Computed values

With PET-OMAD-S+D3(BJ) (machine-learned potential), we obtain for Na2YBiTe4 in P2/m (+2% isotropic strain within the (100) plane) a cell volume per atom of 30 Å³/atom.

With r2SCAN, we obtain for BaInGe in P63/mmc a cell volume per atom of 32 Å³/atom.

Calculations on Na3Si2B6 in P-3m1 with r2SCAN+rVV10 yield a cell volume per atom of 13 Å³/atom.

Calculations on ordered CdS0.25Te0.75 in Cm with Stillinger-Weber (force field) yield a cell volume per atom of 31 Å³/atom.

In the lab, unstrained As (R-3m) shows a volume of 21.33 Å³/atom (78 K, diffraction). With LDA, we obtain for gray arsenic in R-3m (+2% uniaxial strain parallel to [1-100]) a cell volume per atom of 21 Å³/atom.

Calculations on CsCaP in P-62m with PET-MAD-S 1.6+D3(BJ) (machine-learned potential) yield a cell volume per atom of 32 Å³/atom.

With r2SCAN+rVV10, we obtain for potassium thiogallate in C2/c a cell volume per atom of 24 Å³/atom.

Calculations on Ta5Hf3 in P4/mmm with PBEsol yield a cell volume per atom of 19 Å³/atom.

Calculations on AlB2P3 in P3m1 with PBEsol yield a cell volume per atom of 14 Å³/atom.

Calculations on Pd8CuAuIn6 in I4/mmm with PBEsol yield a cell volume per atom of 16 Å³/atom.

With r2SCAN, we obtain for Sc2Co2Ru2SnSb in P4mm a cell volume per atom of 15 Å³/atom.

With SevenNet-l3i5 (machine-learned potential), we obtain for IrCu11 in P-62m a cell volume per atom of 12 Å³/atom.

With PBEsol, we obtain for Ti4C in Pm-3m a cell volume per atom of 15 Å³/atom.

Calculations on VBO4 in C222_1 with HSE06 yield a cell volume per atom of 15 Å³/atom.

Calculations on AgGa2AsSe2 in I-4m2 with r2SCAN+rVV10 yield a cell volume per atom of 24 Å³/atom.

Calculations on AlSeCl in Pmmn with PET-MAD-S 1.6+D3(BJ) (machine-learned potential) yield a cell volume per atom of 21 Å³/atom.

Calculations on Ag3In2Ga in Cmcm with r2SCAN yield a cell volume per atom of 20 Å³/atom.

With r2SCAN+rVV10, we obtain for Mg2Pd in Fd-3m a cell volume per atom of 18 Å³/atom.

Calculations on titanium orthosilicate in I4_1/a with PBEsol+SOC yield a cell volume per atom of 9 Å³/atom.

Calculations on KCuI2 in I-42d with HSE06 yield a cell volume per atom of 37 Å³/atom.

Calculations on AuC6F5 in Cmcm with PET-MAD-S 1.6+D3(BJ) (machine-learned potential) yield a cell volume per atom of 13 Å³/atom.

Calculations on K3YSc2Se6 in C2/m with r2SCAN+rVV10 yield a cell volume per atom of 27 Å³/atom.

Calculations on TmNi2B2C in I4/mmm with B3LYP yield a cell volume per atom of 11 Å³/atom.

With r2SCAN, we obtain for Ca3Mg2Ni7 in R-3m a cell volume per atom of 16 Å³/atom.